r²SCAN+rVV10 gives Rb3Ac2PuSe6 (C2/m, monoclinic) a mean net atomic charge of Rb from Bader analysis of 0.79 e, a mean net atomic charge of Ac from Bader analysis of 2.00 e, a mean net atomic charge of Pu from Bader analysis of 1.77 e and a mean net atomic charge of Se from Bader analysis of -1.36 e.
DFT-r2SCAN gives Y2Pd9Sn (P4/mmm) an ε_2 at 3 eV excluding the intraband (Drude) term of 17 and an ε_2 at 5 eV excluding the intraband (Drude) term of 9.0.
DFT-r2SCAN gives Ba3Pt8Sn (R3m, rhombohedral) a Ba 5d partial density of states at the Fermi level per eV per Ba atom of 0.24, a Pt 5d partial density of states at the Fermi level per eV per Pt atom of 0.43, a Sn 5s partial density of states at the Fermi level per eV per Sn atom of 0.026 and a Sn 5p partial density of states at the Fermi level per eV per Sn atom of 0.80.
r²SCAN+U+rVV10 predicts that Tl2GaTiCl6 (P-1) has a closest Ti–Cl contact distance of 2.42 angstrom, a closest Ga–Cl contact distance of 2.89 angstrom and a closest Tl–Cl contact distance of 3.17 angstrom.
DFT-r2SCAN predicts that CaCu4Ga8 (I4/mmm, tetragonal) has a ΔH_f of -0.18 eV per atom.
DFT-r2SCAN predicts that PdIrTe3 (Cmc21, orthorhombic) has an ω_p of 3.08 eV, a root-mean-square Fermi velocity of 3.55 ×10⁵ m/s, an electrical resistivity times electron MFP of 20.4 ×10⁻¹⁶ Ω m², a ħω_p,min of 2.79 eV, a maximum plasma frequency of 3.53 eV and a resistivity scaling figure of merit ρλ for the best axis of 17.0 ×10⁻¹⁶ Ω m².
PET-OMAD-S (machine-learned potential) gives ordered Ge0.6Sn0.4Se0.2Te0.8 (I4mm, tetragonal) (remark: without LO-TO splitting) a highest Γ-point phonon frequency of 160 cm-1.
DFT-r2SCAN gives glassy Mg0.7Cu0.3 (remark: a learned potential made the glass; this method failed its lab check) a thermal conductivity at 300 K of 11.4 W m-1 K-1, an electronic part of the thermal conductivity (κ_el) at 300 K of 10.8 W m-1 K-1 and a κ_L(300 K) of 0.60 W m-1 K-1.
r²SCAN+rVV10 gives Te2Se (P63mc, hexagonal) (at a temperature of 300 K) a single-grain lattice thermal conductivity κ_l (a axis, 100 nm grain) of 2.0 W m-1 K-1, a b-axis κ_ph within one 100 nm crystallite of 2.0 W m-1 K-1 and an intragrain lattice thermal conductivity along c for a grain size of 100 nm of 0.48 W m-1 K-1.
DFT-PBEsol gives BaSr5O6 (P-62m, hexagonal) a harmonic mean of the directional hole effective masses of 0.783 m₀, an arithmetic mean of the Voigt and Reuss shear moduli of 43.70 GPa, a Young's modulus E in the Hill approximation of 112.2 GPa, a maximum phonon frequency at Γ (simulation cell) of 465.3 cm-1, a ΔH_mix relative to BaO (P63/mmc) and SrO (P63/mmc) of 10.93 meV per atom and a polycrystalline Poisson's ratio ν (Hill average) of 0.284.
DFT-HSE06 predicts that La5Mg2Mn3O15 (P-1) has a computed bandgap of 1.30 eV.
When PuGa2 (P6/mmm) is measured, the density is 9.77 g/cm³ (AlB2 type, X-ray). DFT-r2SCAN gives PuGa2 (P6/mmm, hexagonal) a density ρ of 10.5 g/cm3.
PET-OMat-S (machine-learned potential) gives NiMo8 (I4/mmm, tetragonal) a ΔH_f of 0.10 eV per atom.
r²SCAN+U gives CaFePuO6 (P-31c) a saturation magnetization of 0.58 T.
r²SCAN+D3(BJ) gives Au2AgIn2Sn (R3m, rhombohedral) ((0001) biaxial strain, ε = -3.6%) an electronic DOS in a window of about ±0.2 eV centered on the Fermi energy of 0.316 states/eV per atom.
DFT-HSE06 gives Ag3PSe4 (C2, monoclinic) a computed bandgap of 1.70 eV.
DFT-r2SCAN predicts that RuRh5Pt2 (I4/mmm, tetragonal) (remark: metallic, and in good metals electrons carry most of the heat) has a K/μ of 1.92, a longitudinal sound velocity of 5.71 km s⁻¹, a transverse sound velocity of 3.17 km s⁻¹, an average sound velocity of 3.53 km s⁻¹, a Debye temp. of 435 K and a minimal lattice thermal conductivity (k_min) of 1.1 W m-1 K-1.
r²SCAN+D4 predicts that LiTlS (P3m1, trigonal) has an ε_s of 13.6.
r²SCAN+rVV10 gives La4As3 (I-43d, cubic) a stiffness coefficient c11 of 127 GPa, a stiffness coefficient c12 of 39.2 GPa and a stiffness coefficient c44 of 28.6 GPa.
r²SCAN+rVV10 gives Rb3GeSe3 (C2/m, monoclinic) an energy above hull (E_hull) of 0.0 meV per atom, a crystal binding energy relative to isolated atoms of 3.27 eV per atom and a density ρ of 3.95 g/cm3.
r²SCAN+rVV10 predicts that C5H4ClNO (Fdd2) has a ⟨V_Bader⟩(C) of 9.6 Å³, a ⟨V_Bader⟩(H) of 5.2 Å³, a ⟨V_Bader⟩(O) of 17.8 Å³, a ⟨V_Bader⟩(N) of 14.6 Å³ and a ⟨V_Bader⟩(Cl) of 28.9 Å³.
r²SCAN+rVV10 gives the (010) surface of AlSb2 (Cmc21) a surface energy per unit area of 0.17 J/m^2.
When unstrained AgCl (Fm-3m) is measured, the electronic permittivity is 4 and the refractive index is 2.0638 (at 600 nm, 297.05 K). DFT-PBEsol predicts that rock-salt AgCl (uniaxial strain ε = -0.8% along [111]) has a lowest zone-center optical phonon frequency (negative if imaginary) of 113.8 cm-1, an ε_∞ (isotropic average) of 5.526, a directionally averaged long-wavelength refractive index of 2.351 and a birefringence Δn (n_e − n_o) of -0.010.
DFT-r2SCAN predicts that SrPdCuSb2 (P4/nmm) has an unscreened free-carrier plasma energy ħω_p of 4.10 eV, a smallest principal Drude plasma energy ħω_p of 3.43 eV, a lowest plasmon energy of 13.30 eV, a −ε_1/ε_2 at 633 nm of 0.69, a solar energy absorption of an opaque layer of 40 % and a T_lum (film thickness 10 nm) of 56 %.